| Formula | Space group | System | experiment | Theory | Remark | Result |
|---|---|---|---|---|---|---|
| rock-salt ScN (0 0 1) surface | - | 11.2 Å thick layer | - | GGA-PBE | - | density of states N(E) averaged over approximately E$_{F}$ ± 0.2 eV 0.016 states/eV per atom |
| NbO2I | Ama2 | - | - | r2SCAN, of the electrons alone | - | birefringence δ 0.219; index of refraction (n) 2.510 |
| LuGdAsS | #160 | - | - | r²SCAN | - | rigidity modulus 59 GPa; tensile modulus 144 GPa |
| InAs | - | external pressure of 4.5 GPa | InAs (F-43m) at ambient pressure: bulk modulus = 61 GPa | GGA-PBEsol | - | compression modulus 77 GPa |
| Li2CuSb | F-43m | +1% uniaxial strain along [111] | - | GGA-PBEsol | without LO-TO splitting | highest optical phonon frequency at Γ 367 cm^-1 |
| rock-salt ZrN | - | - | volume = 11.99 Å³/atom (diffraction) | AM05 | - | cell volume per atom 11.8 Å³ per atom |
| BaPbPI | Pmm2 | at 2 GPa | - | HSE | - | calculated minimum vertical band gap 1.212 eV |
| Pt$_{3}$PbSe$_{5}$ | #157 | - | - | r²SCAN | - | cell volume per atom 21.9 Å³ per atom |
| CuCaSe$_{2}$ | #123 | - | - | r²SCAN | - | formation energy from the elements -1.05 eV atom⁻¹ |
| Ir$_{2}$CaP$_{2}$ | #139 | NM calculation | - | r²SCAN | - | density 10.33 g cm⁻³; cohesive energy (E$_{coh}$) 5.47 eV atom⁻¹; D(E$_{F}$) 0.39 per eV per atom |
| hcp Lu | - | +3% equibiaxial strain in (0001) | - | r²SCAN | doubtful | strain energy 15.32 meV atom⁻¹ |
| hcp Co | P63/mmc | - | ordered moment = 1.71 μB (powder, for Co) | GGA-PBEsol | - | density of states N(E) averaged over approximately E$_{F}$ ± 0.4 eV 0.962 states/eV per atom; maximum local spin moment 1.655 μB |
| MnP-type NiSi | #62 | - | - | phonons alone in r2SCAN, at 300 K | - | electron λ$_{mfp}$ (300 K, r2SCAN) 14.4 nm |
| RuTiB | #189 | - | - | GGA-PBEsol | - | smallest principal value of the phonon-limited resistivity tensor at 300 K 42.45 μΩ cm; ratio of the resistivity along the least conductive direction to that along the most conductive 2.01; electron-phonon resistivity at 77 K in the Ziman approximation 3.04 μΩ cm; phonon-limited (1/ρ)(dρ/dT) at T = 300 K 0.46 % per K; Drude relaxation time at 300 K 12.0 fs; ħω_p (PBEsol) 2.53 eV |
| KAlTe2 | I-4m2 | - | - | HSE | - | calculated E$_{g}$ 1.88 eV |
| PdMg$_{2}$Ca | #63 | - | - | r²SCAN | - | solar absorptance of a flat surface 24 %; LSPR quality factor −ε′/ε″ (λ = 532 nm) 1.41; reflectance at 532 nm 71 %; light transmittance τ$_{v}$ of a layer of thickness 10 nm under daylight illumination 47 %; polarization contrast in reflectance at 532 nm 10 points |